1. BaAlSnH in P3m1, (11-20) surface, 11.4 Å film: LDA computed minimum direct band gap 0.666 eV
2. Ag2CsKO4 in C2, -1% (001) biaxial strain: optB88-vdW computed minimum direct band gap 1.660 eV
3. C12H10I2CdN2O4 in P-1: HSE06+D3 computed minimum direct band gap 2.666 eV
4. FHg in I4/mmm, at 1.5 GPa: RS-DDH computed minimum direct band gap 3.939 eV
5. C4H6N4O3Te2 in P-1: r2SCAN+D4 computed minimum direct band gap 2.791 eV
6. As6Ga7N in R3, lattice fixed to that of Al7NAs6: GW (G₀W₀@r2SCAN) computed minimum direct band gap 1.304 eV
7. MgWO4 in I41/a: LC-ωPBE computed minimum direct band gap 9.966 eV; vs experiment: MgWO4 (P2/c): optical gap = 4.17 eV (at an unstated temperature, by ultraviolet–visible spectroscopy, on a sample made by solid-state reaction)
8. AlKTe2 in P4_2/m: SCAN+rVV10 computed minimum direct band gap 2.559 eV
9. GeSiN2O in Cm, +1.5% biaxial strain in the (001) plane: PBE0 computed minimum direct band gap 6.060 eV
10. MgSb2Sr2 in Cmc2_1: PBEsol computed minimum direct band gap 1.000 eV
11. Al2S5SeZn3 in R3, +3% (0001) biaxial strain: revPBE0 computed minimum direct band gap 3.910 eV, median optical transition energy E_med 8.190 eV
12. BBiS4Sr in C2/m: DD-r2SCANH computed minimum direct band gap 3.073 eV